First-principles data

At the r²SCAN level, rhombohedral Ce3Y5N8 (space group R-3m) shows a volume per atom of 15.3 A^3/atom. At the r2SCAN+rVV10 level, monoclinic VSnAs2 (space group P21/m) shows a volume per atom of 20.2 A^3/atom. According to HSE, monoclinic InGa3As3Sb (space group Pm) has a volume per atom of 25.8 A^3/atom. According to r²SCAN, tetragonal V5Ge3 (space group P4/mmm) has a volume per atom of 14.1 A^3/atom. As measured, V5Ge3 (P63/mcm) has a volume of 14.23 Å³/atom (diffraction).